First-principles data

Compound & Symmetry & Case & Theory & Remark & Result & experiment \\
\hline
CuBeSi & F-43m & - & r2SCAN, harmonic & - & r2SCAN wavenumber of the lowest Γ-point optical phonon (negative when imaginary) 301 cm⁻¹; r2SCAN maximum zone-center phonon frequency without the nonanalytic correction 354 cm⁻¹; min. cell-doubling phonon freq. (r2SCAN, imaginary as negative) 81 cm⁻¹; r2SCAN most negative phonon frequency (0 if no imaginary modes) 0 cm⁻¹; maximum phonon frequency (r2SCAN) 403 cm⁻¹; mode-averaged phonon frequency ω_avg from the r2SCAN meta-GGA 279 cm⁻¹ & - \\
indium(I) bromide (InBr) & Cmcm & - & GGA-PBEsol & without LO-TO splitting & highest Γ-point phonon frequency 100 cm⁻¹ & - \\
MgZnSSe & P3m1 & -0.5% (0001) biaxial strain & GGA-PBEsol & - & atomic volume 22.3 Å3/atom & - \\
rubidium hexafluorostannate (Rb₂SnF₆) & P-3m1 & - & r²SCAN & - & electronic part of the relative permittivity (ε_el) 2.10; frequency of the lowest Γ-point optical mode 66 cm⁻¹; highest phonon frequency at Γ with the non-analytical term correction 589 cm⁻¹ & - \\
sodium germanate (Na₂GeO₃) & Cmc2₁ & - & G0W0 from r2SCAN (with r2SCAN's spin-orbit coupling added) & - & calculated direct QP gap (G₀W₀+SOC) 6.58 eV; calculated difference between the direct and fundamental band gaps (G0W0+SOC) 0.25 eV & - \\
TiSiC₂ & P-4m2 & -3% (110) biaxial strain & PBEsol on HSE06 bands + spin-orbit coupling & - & directionally averaged electron mobility at 300 K 39.45 cm²/Vs; average electron mobility in the strained plane at 300 K 25.72 cm²/Vs; out-of-plane component of the electron mobility μ_n under in-plane strain (300 K) 66.90 cm²/Vs; directionally averaged hole mobility at 300 K 353.9 cm²/Vs; 300 K average hole mobility in the plane of the applied strain 303.7 cm²/Vs; hole mobility perpendicular to the strained plane at 300 K 454.4 cm²/Vs & - \\
Ca₂ZnN₂ & I4/mmm & - & HSEsol & - & calculated smallest direct gap 1.966 eV & smallest direct gap = 1.9 eV (crystalline Ca2ZnN2, powder) \\
NiMo₂O₆ & Pbcn & - & r2SCAN+U & - & atomic volume 10.9 Å3/atom & - \\
arsenic(III) fluoride (AsF₃) & P6₃ & - & r2SCAN+D4 & - & E_form -2.27 eV/atom & - \\
antifluorite Li2S & Fm-3m & -3% uniaxial strain along [111] & GGA-PBEsol & without LO-TO splitting & highest Γ-point phonon frequency 404 cm⁻¹ & unstrained Li2S (Fm-3m): highest zone-centre phonon = 373 cm⁻¹ (powder, Raman spectroscopy) \\
CsYO2 & P63/mmc & - & r²SCAN & - & volumetric mass density 5.71 g/cm3; energy above the convex hull of competing phases -40 meV per atom; cohesive energy 5.51 eV/atom & - \\
ZrTi₃C₄ & Pm-3m & - & WC & - & electronic density of states near the Fermi level (within about 0.4 eV) 0.166 states/eV per atom & - \\
TaNbWS₆ & Cm & nanosheet, 1 monolayer & optB88-vdW & doubtful: it includes the strain energy of another functional's geometry & E_form -1.14 eV/atom & - \\
Cs₂GeI₂Cl₄ & I4/mmm & - & HSE & - & calculated band-gap energy 1.62 eV & - \\
SrAl2 & I41/amd & - & GGA-PBE & - & total magnetic moment per atom 0.00 μB per atom & - \\
In3O3(BO3) & P63/m & - & r²SCAN & - & volumetric mass density 5.84 g/cm3; cohesive energy 5.01 eV/atom & - \\
beta-Sn & I41/amd & at 3 GPa & LDA & without LO-TO splitting & highest Γ-point phonon frequency 149 cm⁻¹ & Sn (beta-Sn, body-centred tetragonal, I41/amd) at ambient pressure: highest zone-centre phonon = 125.1 cm⁻¹ (300 K, Raman scattering) \\
Cs₂CdPdCl₆ & Fm-3m & - & r²SCAN & - & volumetric mass density 4.20 g/cm3; energy above the convex hull of competing phases 32 meV per atom; cohesive energy 2.98 eV/atom & - \\
Ba₅Zr₅Ge₂S₁₉ & P2₁ & - & r2SCAN+rVV10 & - & atomic volume 24.3 Å3/atom & - \\
CdSbS₃ & P-1 & - & r2SCAN+rVV10 & - & total (electronic + ionic) dielectric constant 33.1 & - \\
SrS2 & I4/mcm & temperature: 300, carriers: holes, doping: 19 & r²SCAN & - & hole drift mobility along the second-best axis at T = 300 K from AMSET 38 cm²/Vs; Fröhlich scattering fraction for holes in the impurity-free crystal at 300 K 98 %; hole drift mobility μ computed using AMSET at a carrier density of 10¹⁹ cm⁻³ and 300 K 41 cm²/Vs; hole conductivity σ_p from AMSET (10¹⁹ holes/cm³, 300 K) 65 S/cm; peak p-type ZT at 300 K with an assumed lattice thermal conductivity 0.15; deformation potential E_def of the valence band 2.5 eV & - \\
ScCo₂ & Fd-3m & spin polarization neglected & r²SCAN & - & calculated band-gap energy 0.00 eV & ScCo2 (MgCu2 type, Fd-3m): band gap = 0 eV (a metal, no gap) \\
Eu4RhPt3 & Pmm2 & - & r²SCAN & - & E_form -0.87 eV/atom & - \\
Li₂LaGeN₂ & P2₁/m & - & r2SCAN+rVV10 & - & signed spin polarisation of the current (majority +, minority −) 0.0 %; Fermi velocity v_F 7.69 10⁵ m/s; minimum plasma frequency over all directions 0.37 eV; electron mean free path–resistivity product λρ_0 46.2 10⁻¹⁶ Ω m²; ρλ figure of merit along the optimum axis 15.9 10⁻¹⁶ Ω m²; plasma frequency maximized over polarization directions 4.87 eV & - \\